DFT results

Compound & Symmetry & Case & measured & Functional & Remark & Result \\
\hline
F$_{10}$Mn$_3$Rb$_4$ & I4/mmm & - & - & r2SCAN+U shifted to the HSE06 gap & - & direct absorption edge (α = 1 μm⁻¹) 6.71 eV; calculated onset–gap separation (E$_{onset}$ − E$_{gap}$) 1.51 eV; direct absorption edge (α = 10 μm⁻¹) 7.74 eV; 589 nm absorption coefficient due to k-conserving transitions 0.00 per μm; ideal solar conversion efficiency of a 0.5 micron thick PV cell without phonon-assisted absorption 0.0 % \\
NbSe$_6$Ti$_2$ & C2/m & - & - & r2SCAN+rVV10 & - & 400–700 nm absorption cross section per volume of a sphere in water in the small-particle limit 16 μm²/μm³; 700–1350 nm absorption cross section per volume of a sphere in water in the small-particle limit 5.9 μm²/μm³ \\
MoSSe monolayer (Se side down) on a Sn(100) electrode & - & - & - & r2SCAN+rVV10 & - & work per unit area to rigidly separate the interface 0.411 J/m²; interfacial spacing 3.38 Å; contact work function 4.22 eV; vacuum level (VL) shift due to the added sheet 1.00 eV \\
Mg$_2$Pt$_8$Sb & P4/mmm & - & - & DFT-r2SCAN & metallic, and in good metals electrons carry most of the heat & Pugh's ratio B/G 2.55; compressional wave velocity 4.29 km/s; shear-wave speed c$_s$ 2.18 km/s; mean acoustic wave velocity 2.44 km/s; θ$_{Debye}$ 287 K; amorphous limit of the lattice thermal conductivity 0.75 W m-1 K-1 \\
wurtzite-stannite CdCu$_2$GeS$_4$ & - & Cd 3d5/2 core level & - & DFT-HSE06 & - & binding energy relative to the valence band maximum 402.45 eV \\
AcCs$_3$Nb$_2$O$_8$ & P$\bar{3}$m1 & - & - & r2SCAN shifted to the HSE06 gap & - & n$_∞$ 1.79; clamped-ion dielectric permittivity ε(∞) 3.19; n at 589 nm 1.82; long-wavelength Δn 0.041; birefringence (λ = 589 nm) 0.044; Abbe coefficient 41 \\
beta-K2SO4-type Ba$_2$O$_4$Si & - & - & - & a fit to the RPA's screening (on r2SCAN's bands) & - & screening parameter μ 1.39 Å⁻¹ \\
Mn$_2$O$_7$PV & Cm & 300 K & - & r2SCAN+U & - & κ$_L$ 2.7 W m-1 K-1; isotope-pure lattice thermal conductivity (LTC) 2.7 W m-1 K-1; lattice thermal conductivity at a crystallite size of 100 nm 2.2 W m-1 K-1; lattice thermal diffusivity α$_L$ 1.1 mm²/s; constant-volume volumetric heat capacity ρc_v 2.45 MJ/(m³ K); mode-heat-capacity-weighted average anharmonic linewidth as a percentage of frequency 3.9 \\
Ni$_2$SnV(10$\bar{1}$) surface & C2/m & terminated by VSn over 2 Ni & - & DFT-r2SCAN & - & workfunction 4.22 eV \\
AsGeHf & P4/nmm & - & - & DFT-r2SCAN & - & Hf 5d contribution to N(E$_F$) in states per eV per Hf atom 0.36; Ge 4s contribution to N(E$_F$) in states per eV per Ge atom 0.029; Ge 4p contribution to N(E$_F$) in states per eV per Ge atom 0.20; As 4s contribution to N(E$_F$) in states per eV per As atom 0.015; As 4p contribution to N(E$_F$) in states per eV per As atom 0.30 \\
Cd$_5$S$_4$Se & R3m & - & - & r2SCAN+rVV10 and r2SCAN & - & main Raman peak position 232 cm-1; area percentage of the strongest Raman peak 37; differential Raman cross section per unit volume of the strongest line 96 ×10⁻⁹ per cm per sr; sum of the scattering efficiencies of all Raman lines 260 ×10⁻⁹ per cm per sr; average electronic dielectric constant 5.70 \\
CaMn$_2$P$_2$ & P$\bar{3}$m1 & +1.5% axial strain in the [0001] direction & unstrained CaMn2P2 (P-3m1): ordered moment = 4.2 μB (single crystal, for Mn, 6 K, single-crystal neutron diffraction) & HISS & - & largest atomic spin magnetic moment 4.572 μB \\
Ag$_2$AlGaS$_4$ & I$\bar{4}$ & - & - & DFT-r2SCAN & - & calculated smallest direct band-gap energy E$_g$,dir 2.04 eV \\
In$_2$O$_7$Ti$_2$ & Fd$\bar{3}$m & temperature: 300 & - & self-consistent phonons (a learned potential corrected by r2SCAN, on DFT's structure as the potential relaxed it when warm) & - & lowest static mode wavenumber in the superlattice at room temperature from SCPH using an r2SCAN-corrected machine-learned force field -114 cm-1; static frequency of the softest cell-doubling mode at room temperature (SCPH, r2SCAN-corrected potential) -114 cm-1; static frequency of the lowest Γ-point optical phonon at room temperature from SCPH with an r2SCAN-corrected potential -95 cm-1; degree of anharmonicity at room temperature (SCPH, machine-learned potential corrected to r2SCAN) 0.54; SCPH volume V at room temperature with an interatomic potential corrected to the r2SCAN level 11.36 A^3/atom; lattice anharmonicity σ at room temperature (SCPH with an r²SCAN-corrected force field, zero-point effects omitted) 0.60 \\
CuPd$_{12}$Y$_4$ & Im$\bar{3}$m & - & - & DFT-r2SCAN & - & N(E$_F$) 0.27 per eV per atom \\
AuIr$_3$Sn$_4$Sr$_2$ & P$\bar{4}$m2 & - & - & DFT-r2SCAN & - & reflectance (λ = 450 nm) 49 %; reflectance (λ = 550 nm) 56 %; reflectance (λ = 633 nm) 55 %; reflectance (λ = 650 nm) 56 % \\